Calculated properties

Compound & Symmetry & Functional & Δ$_{CT}$ (occupied bands → 4f states) [eV] & Rare-earth valence (Hubbard-I) \\
\hline
Na$_{2}$EuScO$_{4}$ & R$\bar{3}$m & the Hubbard-I limit (on PBEsol, with multiplets scaled to measurement) & 3.27 & 3 \\